Simulation summary

MnTcTa2 (space group Fm-3m) by phonons alone in r2SCAN, at 300 K → r2SCAN electron mean free path at 300 K 37.7 nm
MoNb3 (space group Fm-3m) by PBEsol → density ρ 9.258 g/cm3, mean nearest-neighbor separation 2.795 angstrom, a 6.454 angstrom, mean Mo–neighbor distance (8 nearest neighbors) 2.795 angstrom, mean Nb–neighbor distance (8 nearest neighbors) 2.795 angstrom
Mg5N2TeBr2 (space group I4/mmm) by r2SCAN+rVV10 → density ρ 3.83 g/cm3, decomposition energy ΔEd (compound minus competing phases) 82 meV atom⁻¹, cohesive energy per atom 3.53 eV per atom
zinc-blende AlAs (space group F-43m), at 2 GPa by PBEsol on HSE06 bands + spin-orbit coupling → directionally averaged electron mobility at 300 K 507.2 cm2/V·s, isotropically averaged hole mobility (T = 300 K) 198.4 cm2/V·s [measured: AlAs (cubic, F-43m) at ambient pressure: electron mobility = 180 cm²/(V s) (300 K); AlAs (zincblende, F-43m) at ambient pressure: hole mobility = 100 cm²/(V s)]
BAsO4 (space group I-4), on the lattice of BPO4 by HSE06@PBE → calculated min. direct gap 6.838 eV
CoZnO2 (space group P3m1) by r2SCAN+rVV10 → ΔHf -1.38 eV per atom
InI (indium(I) iodide) (space group Cmcm) by r2SCAN+rVV10 → maximum eigenvalue of the hole effective-mass tensor 0.69 m_0, energy separation to the next band at the valence band maximum 1.12 eV, smallest splitting between the lowest and next conduction bands near the conduction band minimum 0.87 eV, smallest separation ΔE_min to the next band for near-edge hole states 0.79 eV, electron DOS effective mass m*_DOS (limited) 0.43 m_0
BeTaN2 (space group P63mc) by r²SCAN → largest site-resolved magnetic moment 0.22 Bohr magnetons, spontaneous magnetization 0.23 T, absolute value of the spin polarization at EF 83 %, lowest energy among non-FM spin configurations, referenced to FM 0.0 meV per magnetic atom
hcp magnesium metal by r²SCAN (remark: doubtful) → Fermi-surface average of vF 9.236 10⁵ m/s
4H polytype of SiC containing 10^18.5 Ga dopant atoms/cm³ after growth at 1525 °C with anion share 0.8 by our DFT code (r2SCAN) (remark: an upper limit) → log10 of the compensating charge concentration in cm⁻³ 12
ZrNb2C3 (space group P-3m1) by PBEsol → density ρ 7.514 g/cm3, mean nearest-neighbor separation 2.248 angstrom, a 3.196 angstrom, c 7.821 angstrom, mean bond length between the Nb site and its 6 nearest neighbours 2.238 angstrom
Lu3Pd2PtPb3 (space group P-62m) by r²SCAN → density ρ 13.13 g/cm3, decomposition energy ΔEd (compound minus competing phases) 35 meV atom⁻¹, cohesive energy per atom 4.69 eV per atom, density of states at the Fermi energy 0.37 per eV per atom
MoWO6 (space group P4mm), -3.6% uniaxial strain along [110] by PBE (remark: doubtful: the cells may differ in a second way, such as a distortion that only some of them made, so their differences needn't come from the stated change) → directionally averaged hole effective mass (harmonic mean) 3.288 m_0
antifluorite sodium selenide by PBE → average volume per atom 26.8 A^3/atom [measured: volume = 26.31 Å³/atom (diffraction)]
WTa2H2 (space group Imm2) by r²SCAN → average volume per atom 11.4 A^3/atom
ZnMnKAs2 (space group I-4m2) by r²SCAN → largest site-resolved magnetic moment 3.88 Bohr magnetons, spontaneous magnetization 0.40 T, absolute value of the spin polarization at EF 100 %, lowest energy among non-FM spin configurations, referenced to FM 56.3 meV per magnetic atom
Ta2Si4C5Ge (space group P3m1) by SevenNet-0 (machine-learned potential) (remark: doubtful: it includes the strain energy of another functional's geometry) → ΔHf -0.08 eV per atom
SrMgCuSb2 (space group P3m1), (11-20) surface, 4.4 Å film by PBEsol → surface energy 0.56 J/m2
ZrSe2S (space group Pnma) by r²SCAN → density ρ 4.94 g/cm3, decomposition energy ΔEd (compound minus competing phases) -13 meV atom⁻¹, cohesive energy per atom 4.74 eV per atom
PtXeF6 (space group P-1) by r²SCAN → density ρ 4.94 g/cm3, decomposition energy ΔEd (compound minus competing phases) 15 meV atom⁻¹, cohesive energy per atom 2.48 eV per atom, density of states at the Fermi energy 0.64 per eV per atom
inverse perovskite lithium barium fluoride, under uniaxial strain of +3% in the [001] direction, other dimensions fixed by r²SCAN → calculated min. direct gap 7.272 eV [measured: unstrained LiBaF3 (Pm-3m): band gap = 9.8 eV]
AuPd2CuSn2 (space group P-3m1) by PET-MAD-S 1.6 (machine-learned potential) → wavenumber of the lowest-lying optical phonon at the Brillouin zone centre (negative if imaginary) 28.60 cm^-1
Nb3ScH8 (space group Pm-3m) by PBEsol → maximum-to-minimum directional resistivity ratio 1.00, phonon-limited resistivity along the most conductive direction at 300 K 28.89 uOhm cm, 300 K nanowire resistivity for a square cross section 8 nm on a side 43.1 uOhm cm, electron momentum relaxation time at 300 K (Drude model) 11.1 fs, plasma frequency (PBEsol) 3.91 eV, Ziman resistivity ρe-ph at T = 77 K 4.56 uOhm cm
Fe3VO8H4 (space group Cm) by r2SCAN+U → density ρ 3.89 g/cm3, decomposition energy ΔEd (compound minus competing phases) 46 meV atom⁻¹
TlI3 (thallium(I) triiodide) (space group C2/m) by r²SCAN → static k value 31.7
Mg17Sr2 (space group R-3m) by PBEsol → density ρ 2.03 g/cm3, density of states at the Fermi energy 0.49 per eV per atom
InCu2Ba (space group R-3m) by PBEsol → density ρ 6.50 g/cm3, density of states at the Fermi energy 0.57 per eV per atom
W (tungsten) (space group P6/mmm) by revPBE → near-Fermi-level density of states (DOS, window half-width ≈ 0.2 eV) 1.266 states/eV per atom, Fermi-surface average of vF 3.765 10⁵ m/s
Ge2C8F7 (space group P1), non-spin-polarized by r2SCAN+rVV10 → ΔHf -1.24 eV per atom
Ca2IrH6 (space group Fm-3m) by HSE06 → density ρ 4.87 g/cm3
Hg in 400 nm of Ga21In15N36, doped to 1e17 cm⁻³ by VASP (HSE06 on PBE+U geometries) → voltage under open-circuit conditions 1.50 V
Ag2PdCl4 (silver tetrachloropalladate) (space group Cmce) by HSE06 → calculated direct band gap 2.38 eV